According to DFT (r2SCAN), IrGa2Sn [Cmcm] has a unscreened plasma energy of free electrons of 4.36 eV, a least unscreened plasma energy over polarisations of 3.83 eV, a lowest plasmon of 16.54 eV, a sunlight absorbed by an opaque piece of 42 %, a daylight through a 10 nm film of 18 % and a width of hyperbolic range of 0.00 eV. At the DFT (r2SCAN) level, Mo3Lu2O12 [P-421m] shows a mean electron effective mass of 2.00 m_e. At the r²SCAN+U+rVV10 level, NiRbCsI4 [P21/m] shows a quadrupole coupling size (Rb) of 6.21 MHz, a highest NQR line (Rb) of 3.52 MHz, a field gradient Vzz (Ni) of 3.77 ×10²¹ V/m², a field gradient's asymmetry (Ni) of 0.32, a quadrupole coupling size (Ni) of 14.8 MHz and a highest NQR line (Ni) of 7.51 MHz. According to DFT (LDA), Sb3Se2 [R-3m] has a lowest optical phonon at the zone centre (negative if imaginary) of 49.09 cm⁻¹. At the hybrid DFT (HSE06) level, Rh on Ge's site in amorphous GeO2 (remark: this method missed its lab check; a learned potential made the glass) shows a standard deviation over sites of the vertical level above valence band (charge +1 to 0) of 0.21 eV, a standard deviation over sites of the vertical level above valence band (charge 0 to +1) of 0.30 eV, a standard deviation over sites of the vertical level above valence band (charge 0 to -1) of 0.26 eV, a standard deviation over sites of the vertical level above valence band (charge -1 to 0) of 0.23 eV and a standard deviation over sites of the vertical level above valence band (charge -2 to -1) of 0.68 eV. At the r²SCAN+rVV10 level, Fm-3m Al(111) on R3m ZrCl2(0001) (remark: this method failed a lab check: work of separation) shows a work of separation of 0.291 J/m². At the r²SCAN+rVV10 level, BiAuO(SO4) [P21/c] shows a volume of 14.6 Å³/atom. At the r²SCAN+rVV10 level, C2P4O4S4F4 [P2/c] shows a field gradient Vzz (C) of -3.92 ×10²¹ V/m² and a field gradient's asymmetry (C) of 0.96. At the DFT (PBEsol) level, Cd2RbBO3Cl2 [R32] shows a volume of 25.0 Å³/atom. According to r²SCAN+rVV10, rock-salt RbCl [Fm-3m] (remark: of the electrons alone, at long wavelengths) has a refractive index of 1.51 and a birefringence of 0.000. Experimentally, RbCl (Fm-3m) has a refractive index of 1.465 (at 10000 nm). According to r²SCAN + spin-orbit coupling, TaCuAg2Te4 [P-42m] has a undoped carriers of each sign (600 K) of 7.8e+14 per cm³ and a undoped carriers of each sign (900 K) of 9.1e+16 per cm³. At the a hydrogen-like model (on r²SCAN+rVV10's band mass) level, Ca vacancy in Ca4Bi2O [I4/mmm] (remark: a hydrogen-like estimate) shows a defect's acceptor level by DD-RSH-CAM, above the valence-band top of 0.01 eV and a defect's deepest level by DD-RSH-CAM, from the nearer band edge of 0.03 eV. At the DFT (r2SCAN) level, PdIr5W2 [Amm2] shows a permittivity at 633 nm (ε1) of 16 and a permittivity at 633 nm (ε2) of 34. According to hybrid DFT (HSE06), Fe on Hf's site in HfZrO4 [Cmmm] (remark: further charges may be stable) has a zero phonon line (hole capture at charge -2) of 2.98 eV, a relaxation energy (hole capture at charge -2) of 1.10 eV, a mean phonon energy (hole capture at charge -2) of 71 meV, a lower bound on the Huang Rhys factor (hole capture at charge -2) of 15.6, a classical barrier to nonradiative capture (hole capture at charge -2) of 0.80 eV and an emission peak if radiative (hole capture at charge -2) of 1.88 eV. At the r²SCAN with HSE06 band edges level, Mg_Cu in ZnCu2SiSe4 [Pmn21] (defect formation energy minimized over growth conditions) shows a formation energy with Fermi level in mid gap of 0.98 eV. According to PET-OMat-S (machine-learned potential), GaCdSc [P-6m2] has a lowest optical phonon at the zone centre (negative if imaginary) of 56.79 cm⁻¹. According to DFT (r2SCAN), La2PdGa3 [Cm] has a volume of 22.5 Å³/atom. According to MACE-MPA-0 (machine-learned potential), gittinsite (ZrCaSi2O7) has a volume of 12.9 Å³/atom. When it is measured, the volume is 12.38 Å³/atom (diffraction). At the hybrid DFT (HSE06) level, Al3Ge [Fm-3m] shows a lowest optical phonon at the zone centre (negative if imaginary) of 123.9 cm⁻¹. At the DFT (r2SCAN) level, PtNi2Sc4 [R-3m] shows a reflectance (450 nm) of 42 %, a reflectance (550 nm) of 44 %, a reflectance (633 nm) of 47 % and a reflectance (650 nm) of 49 %. According to hybrid DFT (HSE06), SnAg2Se2S [Cmc21] has a calculated least direct gap of 0.88 eV, a calculated band gap with spin-orbit coupling of 0.80 eV and a calculated least direct gap with spin-orbit coupling of 0.83 eV. According to r²SCAN+rVV10, NbAs(101) grown on Ti2AlN(0001) has a work of separation of 3.99 J/m², a shortest distance across of 2.36 Å and a contact potential of -0.438 eV. At the hybrid DFT (HSE06) level, TaLiF6 (11-26) [R-3] (terminated by a half-occupied layer of F over F, a half-occupied layer of F and LiTa, from the bulk band edges) shows a surface ionization energy of 12.13 eV. According to DFT (r2SCAN), CdGaZr4C2 [P-6m2] has a formation energy of -0.77 eV/atom. According to DFT (PBEsol), ordered Hf0.5Ti0.5IrAgGa [P-4m2] has a lowest optical phonon at the zone centre (negative if imaginary) of 60.41 cm⁻¹. At the DFT (r2SCAN) level, CuMnP [R-3m] shows a bulk modulus of 94 GPa. At the DFT (r2SCAN) level, Ga2CaAs2O7 [R32] shows a strongest Raman line of 629 cm-1, a strongest Raman line percent of area of 26, a strongest Raman line efficiency of 78 ×10⁻⁹ per cm per sr, a total Raman efficiency of 300 ×10⁻⁹ per cm per sr and a mean electronic permittivity of 3.18. According to DFT (PBEsol), ordered In0.6Ga0.4P0.4As0.6 [Imm2] (-3.6% biaxial strain in (010), no Poisson relaxation) has a mean electron effective mass of 0.05 m_e. At the DFT (r2SCAN) level, SnBa2O2Se2 [I4/mmm] shows a field gradient Vzz (O) of 11.1 ×10²¹ V/m², a field gradient's asymmetry (O) of 0.18, a quadrupole coupling size (O) of 6.88 MHz, a highest NQR line (O) of 2.05 MHz, a field gradient Vzz (Se) of 32.3 ×10²¹ V/m² and a field gradient's asymmetry (Se) of 0.00. According to DFT (r2SCAN), tetragonal Heusler SnFeRh2 (001) (terminated by a half-occupied layer of FeSn over 2 Rh) has an outer atoms move out from slab middle (Fe) of -0.41 Å and an outer atoms move out from slab middle (Sn) of -0.17 Å. According to optB88-vdW, SnAg2 [Cmcm] has a density of states within about 0.2 eV of the Fermi level of 0.261 states/eV per atom. At the DFT (r2SCAN) level, GaKH4 [Pnma] shows a mean Bader basin volume (K) of 21.7 Å³, a mean Bader basin volume (Ga) of 16.6 Å³ and a mean Bader basin volume (H) of 12.7 Å³.